hybrid DFT (HSE06) predicts that Mo2ZnMnO8 (space group P2) (superlattice, 1/1 stacking) has a net magnetization of 0.42 μ_B/atom. DFT-PBEsol predicts that Mo2Ti4ZrHfC6 (space group Pm) has a net magnetization of 0.09 μ_B/atom. mBEEF gives FeTa5 (space group P4/mmm) ((100)-plane biaxial strain: +2.4%) a net magnetization of 0.11 μ_B/atom. DFT (r2SCAN) predicts that Al3FeHf3Si2 (space group P-62m) has a net magnetization of 0.00 μ_B/atom. SCAN predicts that L21 AlMnCu2 has a net magnetization of 0.94 μ_B/atom. Measurements on it find a saturation moment per atom of 1.02 μB (0 K). DFT (r2SCAN) predicts that AlLaCa3As4 (space group Pbam) has a net magnetization of 0.00 μ_B/atom. DFT (r2SCAN) gives Ni6CoLa12 (space group Im-3) a net magnetization of 0.05 μ_B/atom. r2SCAN+U+rVV10 gives Co2CaKCl8 (space group P-1) a net magnetization of 0.58 μ_B/atom. r2SCAN+U+rVV10 predicts that ferrous bromide (space group C2/m) has a net magnetization of 0.00 μ_B/atom. In the lab, FeBr2 (P-3m1) shows a saturation moment per atom of 1.416 μB (in a saturating field, 4.2 K, magnetization above the metamagnetic transition at 3.15 T). DFT (r2SCAN) predicts that TcHg6Ag16NaSi8O32 (space group C2) (remark: the magnetic order is undecided) has a net magnetization of 0.06 μ_B/atom. hybrid DFT (HSE06) predicts that Ga4HgP4Se (space group R3m) has a net magnetization of 0.00 μ_B/atom. DFT-PBEsol gives GaZnNi2Fe4 (space group P-4m2) a net magnetization of 1.17 μ_B/atom.